Gd₂HfO₅ [Cmcm, orthorhombic]; DFT (r2SCAN); field gradient Vzz (Gd) 13.1 ×10²¹ V/m²; field gradient's asymmetry (Gd) 0.65; quadrupole coupling size (Gd) 404 MHz; highest NQR line (Gd) 216 MHz; field gradient Vzz (Hf) -19.8 ×10²¹ V/m²; field gradient's asymmetry (Hf) 0.99
Sc₃Co₆P₅ [Pmmn, orthorhombic]; DFT (r2SCAN); plasma frequency 2.37 eV; rms Fermi velocity 2.40 ×10⁵ m/s; resistivity times mean free path 22.5 ×10⁻¹⁶ Ω m²; lowest plasma frequency 1.79 eV; highest plasma frequency 3.05 eV; resistivity times mean free path along best axis 14.3 ×10⁻¹⁶ Ω m²
NaMoH₂F₈ [Cccm, orthorhombic]; r2SCAN+U; electrons per atom (filled shells, Mo 4d) 3.1; band centre from the valence band top (filled shells, Mo 4d) -5.35 eV; electrons per atom (filled shells, H 1s) 0.2; band centre from the valence band top (filled shells, H 1s) -7.57 eV; electrons per atom (filled shells, F 2p) 5.5; band centre from the valence band top (filled shells, F 2p) -4.20 eV
TaNb₃Mo₄ [P2/m, monoclinic]; PET-OMat-S (machine-learned potential); energy of formation -0.07 eV per atom
AuAsSe [P21/c]; r2SCAN+rVV10; mean Bader charge (Au) -0.07 e; mean Bader charge (As) 0.37 e; mean Bader charge (Se) -0.30 e
Mg₃NiAg₂In₃ [P6̄2m, hexagonal]; DFT (r2SCAN); interband ε2 (3 eV) 10; interband ε2 (5 eV) 3.1
SnS [P2₁3, cubic]; r2SCAN+rVV10; shear modulus 19 GPa; Young's modulus 45 GPa [experiment: SnS (Pnma): shear modulus = 23.1 GPa (at room temperature, from the speeds of sound, on a sintered polycrystal), Young's modulus = 39.6 GPa (ultrasonic pulse echo)]
Bi₂CuCoO₆ [P1̄, triclinic]; r2SCAN+U+rVV10; density 8.25 g/cm³; energy above competing phases 66 meV/atom